Computed values

DFT-r2SCAN run on orthorhombic Ti6InBi in Amm2 finished: unit cell dimension a = 4.789 Å, unit-cell edge length b = 6.013 Å, unit-cell edge length c = 10.14 Å
DFT-PBEsol run on trigonal Cr3NbHf2N6 in P3m1, at 7.5 GPa finished: unit cell dimension a = 3.052 Å, unit-cell edge length c = 14.21 Å, density = 9.995 g/cm3, mean nearest-neighbour (NN) spacing = 2.097 Å, minimum first-shell distance around Nb = 2.183 Å, longest Nb–neighbour distance in the first coordination sphere = 2.189 Å
DFT-r2SCAN run on cubic CaPdAg4 in F-43m, -0.5% biaxial strain in the (111) plane finished: unit cell dimension a = 7.710 Å, density = 8.375 g/cm3, mean nearest-neighbour (NN) spacing = 2.871 Å, minimum first-shell distance around Ca = 3.187 Å, longest Ca–neighbour distance in the first coordination sphere = 3.360 Å, relative change in the (111) interplanar spacing = 0.465 %
r2SCAN0 run on V2C in Pbcn finished: unit cell dimension a = 4.427 Å, unit-cell edge length b = 5.775 Å, unit-cell edge length c = 4.918 Å; vs observed: a = 4.567, b = 5.744, c = 5.026 Å (diffraction, on the paper's own axes)
DFT-r2SCAN run on pyroxene-type BiGaO3, +2.4% uniaxial strain along [001] finished: unit cell dimension a = 5.421 Å, unit-cell edge length b = 5.091 Å, unit-cell edge length c = 10.21 Å, density = 7.702 g/cm3, mean nearest-neighbour (NN) spacing = 1.918 Å, minimum first-shell distance around Ga = 1.849 Å; vs observed: BiGaO3 (Pcca): a = 5.416, b = 5.133, c = 9.937 Å (time-of-flight neutron powder diffraction, on the paper's own axes)
DFT-r2SCAN run on tetragonal CaB2S4 in I4/m finished: unit cell dimension a = 7.137 Å, unit-cell edge length c = 5.144 Å, density = 2.408 g/cm3, mean nearest-neighbour (NN) spacing = 2.061 Å
DFT-r2SCAN run on trigonal MgCd2ZnSe4 in P3m1, P dopant on a Se site (P_Se) (next to 3 Mg and 1 Zn), 1 in 16 finished: unit cell dimension a = 4.199 Å, unit-cell edge length c = 13.92 Å, ⟨d_NN⟩ (dopant site, 4-fold coordination) = 2.473 Å, ΔV/V (per-atom volumes) = -0.339 %
vdW-DF-cx run on orthorhombic HgSO4 (mercuric sulfate) in Pmn2_1 finished: unit cell dimension a = 6.600 Å, unit-cell edge length b = 4.805 Å, unit-cell edge length c = 4.866 Å; vs observed: a = 6.581, b = 4.785, c = 4.821 Å (diffraction, on the paper's own axes)
DFT-HSE06 run on monoclinic ordered Si0.5Ge0.5O2 in P2_1 finished: unit cell dimension a = 5.092 Å, unit-cell edge length b = 5.080 Å, unit-cell edge length c = 14.27 Å, density = 2.963 g/cm3, mean nearest-neighbour (NN) spacing = 1.662 Å, β (conventional cell) = 90.02 °
DFT-r2SCAN run on tetragonal La5Zn2Sn in I4/mcm finished: unit cell dimension a = 8.627 Å, unit-cell edge length c = 13.24 Å; vs observed: a = 8.328, c = 14.334 Å (293 K, diffraction)
DFT-r2SCAN run on rhombohedral Y4SeS2 in R-3m, Br dopant on a S site (Br_S), 1 in 8 finished: unit cell dimension a = 3.924 Å, unit-cell edge length c = 38.55 Å, ⟨d_NN⟩ (dopant site, 6-fold coordination) = 2.916 Å, ΔV/V (per-atom volumes) = 1.097 %
DFT-r2SCAN run on tetragonal OsGa3 in P4_2/mnm finished: unit cell dimension a = 6.483 Å, unit-cell edge length c = 6.787 Å, density = 9.298 g/cm3, mean nearest-neighbour (NN) spacing = 2.454 Å, minimum first-shell distance around Os = 2.433 Å, longest Os–neighbour distance in the first coordination sphere = 2.954 Å
DFT-HSE06 run on chalcopyrite magnesium silicon phosphide finished: unit cell dimension a = 5.720 Å, unit-cell edge length c = 10.17 Å; vs observed: a = 5.721 Å (chalcopyrite, 298 K)
r2SCAN+D3(BJ) run on Pt2S3Te in P3m1, +3% biaxial strain in the (0001) plane finished: unit cell dimension a = 3.779 Å, unit-cell edge length c = 9.620 Å, density = 8.568 g/cm3, mean nearest-neighbour (NN) spacing = 2.486 Å, minimum first-shell distance around Te = 2.606 Å, longest Te–neighbour distance in the first coordination sphere = 2.606 Å
DFT-r2SCAN run on tetragonal Ta2V2WCr in P4mm finished: unit cell dimension a = 3.090 Å, unit-cell edge length c = 9.409 Å, density = 12.93 g/cm3, mean nearest-neighbour (NN) spacing = 2.633 Å
DFT (LDA) run on monoclinic CaTiSiO5 (calcium titanium silicate) in C2/c finished: unit cell dimension a = 6.478 Å, unit-cell edge length b = 8.597 Å, unit-cell edge length c = 6.956 Å, unit-cell angle β = 113.71 °